{"compound": "M-type hexaferrite LaFe₁₂O₁₉", "method": "r²SCAN+U shifted to the HSE06 gap", "calculated optical absorption onset relative to Eg [eV]": 0.38, "E_onset (direct absorption, α = 10/μm) [eV]": 3.04, "direct-transition absorption coefficient α(589 nm) [per μm]": 0.68, "limiting efficiency of a 0.5-micrometre-thick solar cell based on the direct absorption spectrum [%]": 14.6}
{"compound": "Li₂CaLuF₈", "space_group": "I4̄", "method": "r2SCAN meta-GGA", "N(EF) [per eV per atom]": 0.78}
{"compound": "wurtzite aluminum nitride", "space_group": "P6₃mc", "system": "O substituting for N paired with Si substituting for Al", "method": "HSE06 hybrid DFT", "remark": "shallow levels aren't counted", "most positive stable charge state [e]": 2, "lowest stable charge state [e]": -1}
{"compound": "KCoScCl₆", "space_group": "C2", "method": "HSE06 hybrid DFT", "calculated direct band gap [eV]": 4.58}
{"compound": "Sc2PdO", "space_group": "C2/m", "method": "r2SCAN meta-GGA", "real part of the relative permittivity at 633 nm": -1.9, "imaginary part of the dielectric function at 633 nm": 9.8}
{"compound": "Ta₂Co", "space_group": "I4/mcm", "expt.": "band gap 0 eV (C16, a metal, no gap)", "method": "r2SCAN meta-GGA", "calculated bandgap energy [eV]": 0.0}
{"compound": "amorphous Al2O3", "system": "Sc on Al's site, mean over sites, Fermi level at the valence band's top, against hcp Sc and fcc Al", "method": "r2SCAN meta-GGA", "remark": "the same calculation in HSE06 failed its lab check; a learned potential made the glass", "defect formation energy E_f in the +1 charge state [eV]": -0.13, "defect formation energy E_f in the 0 charge state [eV]": -0.24, "defect formation energy E_f in the -1 charge state [eV]": 4.45}
{"compound": "NiTh₃N₂", "space_group": "Cmcm", "method": "r2SCAN meta-GGA", "formation energy per atom [eV atom⁻¹]": -1.2}
{"compound": "CuO₂Br", "space_group": "R3̄m", "method": "DFT (PBEsol)", "unit-cell edge length a [Å]": 3.148, "unit-cell parameter c [Å]": 17.52, "ρ [g cm⁻³]": 5.810, "avg. NN distance rNN [Å]": 1.995, "minimum interatomic distance [Å]": 1.977}
{"compound": "Nb₃Fe₄B₇", "space_group": "Cmcm", "method": "r2SCAN meta-GGA", "elastic tensor component C11 [GPa]": 452, "elastic tensor component C12 [GPa]": 170, "elastic tensor component C13 [GPa]": 170, "elastic tensor component C22 [GPa]": 534, "elastic tensor component C23 [GPa]": 128, "elastic tensor component C33 [GPa]": 537}
{"compound": "BaGa₂Se₄", "space_group": "Cccm", "system": "conduction electrons", "method": "r²SCAN + spin-orbit coupling", "Seebeck coefficient at 600 K and a carrier concentration of 1e+18 cm⁻³ [μV K⁻¹]": -458, "Seebeck coefficient at 600 K and a carrier concentration of 1e+19 cm⁻³ [μV K⁻¹]": -264, "Seebeck coefficient at 600 K and a carrier concentration of 1e+20 cm⁻³ [μV K⁻¹]": -102}
{"compound": "SrPtIn", "space_group": "Pnma", "system": "(100)-oriented surface, Sr-terminated, with In beneath", "method": "r2SCAN meta-GGA", "E_surf [J m⁻²]": 0.9}
{"compound": "NiCu₄Zn₃", "space_group": "Immm", "method": "r2SCAN meta-GGA", "Ni 3d contribution to N(EF) in states per eV per Ni atom": 0.40, "Cu 3d contribution to N(EF) in states per eV per Cu atom": 0.065, "Zn 3d contribution to N(EF) in states per eV per Zn atom": 0.007}
{"compound": "Sc6RuCu5", "space_group": "Cmmm", "method": "r2SCAN meta-GGA", "intraband plasma frequency [eV]": 4.54, "Fermi velocity vF (rms) [×10⁵ m/s]": 4.32, "product of resistivity and mean free path [×10⁻¹⁶ Ω m²]": 10.9, "lowest plasma frequency ωp [eV]": 4.24, "largest principal value of ωp [eV]": 4.84, "electrical resistivity times electron mean free path (ρ·λ) for transport along the best axis [×10⁻¹⁶ Ω m²]": 9.97}
{"compound": "Rb₂Sn₂Te₃", "space_group": "C2/c", "method": "r²SCAN+rVV10", "calculated direct band gap [eV]": 0.82, "calculated Eg (with SOC) [eV]": 0.76}
{"compound": "Ca2MnPt3", "space_group": "R-3m", "system": "(10-11) surface, ending in half a plane of Pt over Ca", "method": "r2SCAN meta-GGA", "mean of the two principal surface stresses (tension positive) [N/m]": 1.6}
{"compound": "Ga₂TeSe", "space_group": "P3̄m1", "expt.": "GaTe0.5Se0.5 (alloy, monoclinic, C2/m): band gap 1.8 eV (nanostructure, photoluminescence)", "method": "DFT-LDA", "calculated bandgap energy [eV]": 0.3}
{"compound": "NiNpF6", "space_group": "Fm-3m", "method": "r²SCAN+U", "site-projected magnetic moment of Ni [Bohr magnetons]": 1.75, "site-projected magnetic moment of Np [Bohr magnetons]": 2.61}
{"compound": "K₃NaCl₄", "space_group": "Cmmm", "method": "mTASK", "hole effective mass (harmonic mean over directions) [m₀]": 2.478}
{"compound": "B2 ScAg", "space_group": "Pm3̄m", "system": "inner-shell 3d5/2 electrons of Ag atoms", "method": "HSE06 hybrid DFT", "binding energy relative to the Fermi level [eV]": 366.60}
{"compound": "ZrTa₄Nb₅", "space_group": "P4/mmm", "method": "r2SCAN meta-GGA", "unscreened Drude plasma energy [eV]": 6.59, "minimum Drude plasma frequency over polarization directions [eV]": 4.72, "first (lowest) plasmon energy [eV]": 13.51, "plasmonic quality factor −ε1/ε2 at 633 nm": 0.52, "percentage of solar radiation absorbed by an opaque slab [%]": 31, "visible light transmittance of a 10 nm film [%]": 34}
{"compound": "Mg₃NiPd₂", "space_group": "P3̄m1", "method": "r2SCAN meta-GGA", "intraband plasma frequency [eV]": 6.46, "Fermi velocity vF (rms) [×10⁵ m/s]": 7.11, "product of resistivity and mean free path [×10⁻¹⁶ Ω m²]": 9.52, "lowest plasma frequency ωp [eV]": 6.43, "largest principal value of ωp [eV]": 6.47, "electrical resistivity times electron mean free path (ρ·λ) for transport along the best axis [×10⁻¹⁶ Ω m²]": 9.44}
{"compound": "KGaF4", "space_group": "P4/mmm", "method": "PET-MAD-S 1.6 (machine-learned potential)", "formation energy per atom [eV atom⁻¹]": -3.0}
{"compound": "SrLaAgSe₂S", "space_group": "Cmcm", "system": "La vacancy, Δμ at the growth limit of lowest defect ΔHf", "method": "r²SCAN+rVV10 with HSE06 band edges", "remark": "further charges may be stable", "E_f(q = -3, EF = E_VBM) [eV]": 5.38}